## Ag1 Al4 Ga1 S8 [P-42m, No. 111]
r²SCAN results
formation energy: -1.06 eV/atom

## TiCo2Ge [Pm-3m]
SOGGA results
magnetic moment: 0.43 μB/atom
expt.: TiCo2Ge (Fm-3m): net moment 0.497 μB/atom (roughly, at 2 K, by SQUID magnetometry, on a polycrystal)

## (001)-oriented ordered Ga0.625Al0.375As surface [P-4, No. 81]
r²SCAN results
surface energy: 0.96 J/m2

## Ag1 Cr1 O4 [P-1, No. 2], start: r²SCAN
DFT (r²SCAN) results
band gap of the r2SCAN run from which G0W0 starts: 0.61 eV